Simulation summary

Task: estimate the isotropic Eliashberg theory in r2SCAN result for ThAuSi [P-6m2].
Answer: Tc obtained from the isotropic Eliashberg equations with the r²SCAN functional 6.0 K

Q: What does isotropic Eliashberg theory in r2SCAN give for Heusler Ni2HfAl?
A: The Tc obtained from the isotropic Eliashberg equations with the r²SCAN functional is 2.7 K.
In experiments on it, the superconducting temperature is 0.74 K.